Calculated properties

LDA predicts that Re2C (space group P6_3/mmc) has an isotropic shear modulus of 290 GPa, an effective isotropic Young modulus Y of 715 GPa, an effective isotropic Poisson ratio of 0.233, a stiffness matrix element C11 of 794 GPa, a stiffness matrix element C12 of 252 GPa and a stiffness matrix element C13 of 229 GPa.
OFR2 gives half-Heusler ErPdSb an isotropic shear modulus of 50.5 GPa, an effective isotropic Young modulus Y of 131 GPa, an effective isotropic Poisson ratio of 0.294, a stiffness matrix element C11 of 166 GPa, a stiffness matrix element C12 of 75.5 GPa and a stiffness matrix element C13 of 75.5 GPa. Experimentally, ErPdSb (F-43m) has a Young's modulus of 123 GPa (half-Heusler, polycrystal, PEM).
vdW-DF3-opt2 predicts that CsSCN (space group Pnma) has an isotropic shear modulus of 5.69 GPa, an effective isotropic Young modulus Y of 15.3 GPa, an effective isotropic Poisson ratio of 0.342, a stiffness matrix element C11 of 20.9 GPa, a stiffness matrix element C12 of 8.2 GPa and a stiffness matrix element C13 of 17.8 GPa.
LDA gives hP12-tungsten diboride an isotropic shear modulus of 243 GPa, an effective isotropic Young modulus Y of 592 GPa, an effective isotropic Poisson ratio of 0.219, a stiffness matrix element C11 of 636 GPa, a stiffness matrix element C12 of 161 GPa and a stiffness matrix element C13 of 209 GPa.
OFR2 gives carbon (space group Fd-3m) an isotropic shear modulus of 515 GPa, an effective isotropic Young modulus Y of 1107 GPa, an effective isotropic Poisson ratio of 0.0738, a stiffness matrix element C11 of 1046 GPa, a stiffness matrix element C12 of 126 GPa and a stiffness matrix element C13 of 126 GPa. In the lab, it shows a shear modulus of 535 GPa (diamond), a Young's modulus of 1200 GPa (diamond, 298 K), a Poisson's ratio of 0.07 (diamond, 298 K), a C11 of 1076 GPa (diamond, single crystal, 298 K, adiabatic) and a C12 of 124 GPa (cubic, single crystal).
B3LYP gives LiIn (space group Fd-3m) an isotropic shear modulus of 9.98 GPa, an effective isotropic Young modulus Y of 27.1 GPa, an effective isotropic Poisson ratio of 0.360, a stiffness matrix element C11 of 34.9 GPa, a stiffness matrix element C12 of 31.0 GPa and a stiffness matrix element C13 of 31.0 GPa. As measured, it has a C11 of 55.89 GPa (single crystal, 293 K, ultrasonic) and a C12 of 41.69 GPa (single crystal, 293 K, ultrasonic).
vdW-DF3-opt2 predicts that dinickel silicide (space group Pnma) has an isotropic shear modulus of 61.7 GPa, an effective isotropic Young modulus Y of 168 GPa, an effective isotropic Poisson ratio of 0.360, a stiffness matrix element C11 of 222 GPa, a stiffness matrix element C12 of 156 GPa and a stiffness matrix element C13 of 150 GPa. Experimentally, it has a Young's modulus of 160.88 GPa.
optB88-vdW gives cadmoselite (cadmium selenide) an isotropic shear modulus of 13.2 GPa, an effective isotropic Young modulus Y of 36.2 GPa, an effective isotropic Poisson ratio of 0.372, a stiffness matrix element C11 of 65.6 GPa, a stiffness matrix element C12 of 40.9 GPa and a stiffness matrix element C13 of 34.1 GPa. As measured, it has a shear modulus of 15.3 GPa, a Young's modulus of 50 GPa, a Poisson's ratio of 0.38 (polycrystal, 295 K, from pulse-echo speeds of sound), a C11 of 74.1 GPa (hexagonal, single crystal, 298 K), a C12 of 45.2 GPa (hexagonal, single crystal, constant electric field) and a C13 of 39.26 GPa (single crystal, 300 K).
vdW-DF2 gives α-LiAlSi2O6 an isotropic shear modulus of 71.1 GPa, an effective isotropic Young modulus Y of 180 GPa, an effective isotropic Poisson ratio of 0.265, a stiffness matrix element C11 of 201 GPa, a stiffness matrix element C12 of 76.8 GPa and a stiffness matrix element C13 of 98.4 GPa. As measured, it has a shear modulus of 72 GPa (spodumene, single crystal, 298 K, isotropic average) and a Poisson's ratio of 0.26 (spodumene, isotropic Voigt-Reuss-Hill average from single-crystal elastic constants). As measured, LiAlSi2O6 (keatite type, P41212) has a Young's modulus of 118 GPa (ceramic).
BLYP predicts that chalcopyrite silver gallium selenide has an isotropic shear modulus of 17.7 GPa, an effective isotropic Young modulus Y of 46.5 GPa, an effective isotropic Poisson ratio of 0.313, a stiffness matrix element C11 of 58.7 GPa, a stiffness matrix element C12 of 33.8 GPa and a stiffness matrix element C13 of 34.0 GPa. When it is measured, the C11 is 80.1 GPa (inelastic neutron scattering), the C12 is 51.6 GPa (inelastic neutron scattering) and the C13 is 52.6 GPa (inelastic neutron scattering).
LAK predicts that pyrite-type platinum diantimonide has an isotropic shear modulus of 61.0 GPa, an effective isotropic Young modulus Y of 150 GPa, an effective isotropic Poisson ratio of 0.229, a stiffness matrix element C11 of 206 GPa, a stiffness matrix element C12 of 35.4 GPa and a stiffness matrix element C13 of 35.4 GPa. In experiments on it, the C11 is 260 GPa (pyrite, single crystal, 298 K, ultrasonic pulse-echo) and the C12 is 68 GPa (pyrite, single crystal, 298 K, ultrasonic pulse-echo).